| crystal | space group | system | functional | remark | result | measured |
|---|---|---|---|---|---|---|
| BiSb3S4Te2 | Cm | - | HSE06+D3(BJ) | - | hole mass (harmonic mean over directions) 0.501 m_e; highest zone-centre vibration of the computed cell 268.5 cm⁻¹ | - |
| glassy Hf-Zr-Y-O-N (cation ratio Hf:Zr:Y = 44:35:21, N/(N+O) = 0.08) | - | - | r²SCAN+rVV10 | a learned potential made the glass | harmonic heat capacity (100 K) 0.141 J/(g K); harmonic heat capacity (150 K) 0.214 J/(g K); harmonic heat capacity (200 K) 0.271 J/(g K); harmonic heat capacity (250 K) 0.312 J/(g K); harmonic heat capacity (300 K) 0.342 J/(g K); harmonic heat capacity (400 K) 0.379 J/(g K) | - |
| Zn4NiMg5 | P4/mmm | - | r2SCAN | - | absorption of a small sphere in water (400 to 700 nm) 9.7 μm²/μm³; absorption of a small sphere in water (700 to 1350 nm) 1.7 μm²/μm³ | - |
| CuAuK2S2 | C2/m | - | r²SCAN+D4 | doubtful: it includes the strain energy of another functional's geometry | formation energy -0.9 eV per atom | - |
| LuGeNO2 | Imma | - | BEEF-vdW | - | lowest optical phonon at the zone centre (negative if imaginary) -153.5 cm⁻¹ | - |
| BaSrGa3 | Cmcm | (170) surface, ending in Ga over Ga and BaGa | r2SCAN | - | surface energy 0.7 J/m² | - |
| RbK4AuSb2 | R-3m | - | PBEsol+D4+SOC | - | calculated smallest direct gap 1.175 eV | - |
| MoZnTeO6 | P21212 | Fe substituting for Zn (FeZn) | r²SCAN+rVV10 with HSE06 band edges | - | transition level below conduction band (+3/+2) 4.07 eV; transition level below conduction band (+2/+1) 3.85 eV; transition level above valence band (+1/0) 2.61 eV; transition level below conduction band (+1/0) 1.52 eV | - |
| Al3GaN4 | Cm | Al on the Ga site (AlGa), in the growth limit that most favours this defect | r²SCAN with HSE06 band edges | Its formation energy is below zero at every Fermi level, so either the crystal takes up this defect in bulk, or a competing phase that would limit it isn't listed | formation energy with Fermi level in mid gap -0.11 eV | - |
| GaTi2Ge3 | Amm2 | - | HSE06 | - | formation energy -0.5 eV per atom | - |
| Ga3AuZr2 | Fmmm | - | r2SCAN | - | states at the Fermi level per eV per atom of its element (Zr 4d) 0.69; states at the Fermi level per eV per atom of its element (Au 5d) 0.13; states at the Fermi level per eV per atom of its element (Ga 4s) 0.015; states at the Fermi level per eV per atom of its element (Ga 4p) 0.14 | - |
| Zn5MgSe6 | P3m1 | - | PBEsol | - | lowest optical phonon at the zone centre (negative if imaginary) 28.14 cm⁻¹; mean electronic relative permittivity 6.808; long-wavelength refractive index (mean over directions) 2.609; birefringence (extraordinary less ordinary index) -0.013 | - |
| SnZnCu2Se3S | P1 | Mn substituting for Sn (MnSn) | r²SCAN with HSE06 band edges | further charges may be stable | unpaired electrons (charge 0) 3; unpaired electrons (charge -1) 4; unpaired electrons (charge -2) 5 | - |
| AlGaP (12.5% Al)/In0.375Al0.3125Ga0.3125P heterojunction, coherently strained to (110)-oriented Al0.25Ga0.75P | - | - | HSE06 + SOC | - | electron barrier from the first layer into the second -0.494 eV; hole barrier from the first layer into the second -0.111 eV; calculated first layer's gap 2.24 eV; calculated second layer's gap 1.63 eV | - |
| AlSbO3 | P212121 | - | r²SCAN+rVV10 | - | electron effective mass 1.70 electron masses | - |
| Sr2ZrPt4Ga3 | P-4m2 | - | r2SCAN | - | mean Bader basin volume (Sr) 17.9 Å³; mean Bader basin volume (Zr) 15.4 Å³; mean Bader basin volume (Pt) 26.5 Å³; mean Bader basin volume (Ga) 15.8 Å³ | - |
| monoclinic CsHSO4 | - | p-type transport | HSE06 + SOC | The holes are so heavy that they may hop rather than move in bands, which the calculation assumes | Seebeck coefficient at 600 K (doping 1e+18 per cm³) 841 μV/K; Seebeck coefficient at 600 K (doping 1e+19 per cm³) 643 μV/K; Seebeck coefficient at 600 K (doping 1e+20 per cm³) 444 μV/K; Seebeck coefficient at 600 K (doping 1e+21 per cm³) 245 μV/K | - |
| rock-salt SrO | - | N substituting for O (NO) | r²SCAN with HSE06 band edges | - | zero phonon line (hole capture at charge -1) 2.59 eV; relaxation energy (hole capture at charge -1) 0.82 eV; mean phonon energy (hole capture at charge -1) 41 meV; lower bound on the Huang Rhys factor (hole capture at charge -1) 20.1; classical barrier to nonradiative capture (hole capture at charge -1) 0.95 eV; emission peak if radiative (hole capture at charge -1) 1.77 eV | - |
| NaNbS2 | P-6m2 | - | r2SCAN | - | formation energy -1.4 eV per atom | - |
| SnCa3F2 | Cmcm | - | r²SCAN + SOC | The undoped crystal's own electrons and holes change the coefficient by 10 μV/K or more up to 10¹⁸ per cm³ at 900 K, and the second set's often at heavier doping and lower temperature too. Those values hang on the gap, and on giving electrons and holes the same relaxation time. r2SCAN usually makes a gap too narrow. HSE06 gives these bands a gap of 1.39 eV | undoped Seebeck coefficient (600 K) -597 μV/K; undoped Seebeck coefficient (900 K) -451 μV/K | - |
| AuGd15Ca8O32 | Cm | - | HSE06 | - | calculated band gap 0.2 eV | - |
| glassy Hf0.63Ti0.19Al0.18Ox | - | - | r²SCAN+rVV10 | a learned potential made the glass | mean Born charge (Al) 3.14 e; mean Born charge (Hf) 5.06 e; mean Born charge (O) -2.44 e; mean Born charge (Ti) 4.61 e | - |
| Mg3CdSe4 | Pmn21 | - | the study of doping limits (r²SCAN+rVV10, against HSE06's band edges) | - | p-type doping limit above the valence-band top 0.22 eV; n-type doping limit below the conduction-band bottom -0.16 eV | - |
| GaV3C2 | P63/mmc | - | r2SCAN | - | highest phonon frequency 729 cm-1; mean phonon frequency 382 cm-1; Debye temperature of the mean phonon frequency 733 K; widest phonon gap 218 cm-1; zero point energy 71.0 meV/atom; isochoric specific heat at 298 K 0.451 J/(g K) | - |
| CoSn2 | I4/mcm | (332) surface | r2SCAN | - | surface energy 0.8 J/m² | - |
| ScIrGa2 | Cmcm | -1.5% uniaxial strain along [010] | PET-OMat-S (machine-learned potential) | - | lowest optical phonon at the zone centre (negative if imaginary) 77.11 cm⁻¹ | - |
| CsSrPuCl6 | P-31c | - | r²SCAN+rVV10 shifted to the HSE06 gap | - | onset of direct absorption at 1 per μm 6.17 eV; calculated onset above band gap 2.44 eV; onset of direct absorption at 10 per μm 6.42 eV; direct absorption at 589 nm 0.00 per μm; efficiency of an ideal solar cell 0.5 μm thick by direct absorption 0.0 % | - |
| In2Au5Ag | I4/mmm | - | r2SCAN | - | lowest optical phonon at the zone centre (negative if imaginary) 12.61 cm⁻¹ | - |
| 1L SnSe2/Y(0001) interface | - | - | r²SCAN+rVV10 | the sheet didn't stay whole | unrelaxed work of separation 8.46 J/m²; spacing 0.974 Å; work function of the contact 3.33 eV; change of vacuum level on adding the sheet 1.68 eV | - |
| GaSr2BaO4F | I4/mcm | - | r2SCAN | - | field gradient Vzz (O) 5.22 ×10²¹ V/m²; field gradient's asymmetry (O) 0.42; quadrupole coupling size (O) 3.23 MHz; highest NQR line (O) 0.938 MHz; field gradient Vzz (F) -0.115 ×10²¹ V/m²; field gradient's asymmetry (F) 0.00 | - |
| Si | Cmmm | - | AM05 | - | volume 15 Å³ per atom | Si (Fd-3m): volume = 20.02 Å³/atom (diffraction) |
| C26H20N2S6 | P-1 | - | r²SCAN+rVV10 | - | mean Bader charge (C) 0.00 e; mean Bader charge (H) 0.05 e; mean Bader charge (N) -1.28 e; mean Bader charge (S) 0.27 e | - |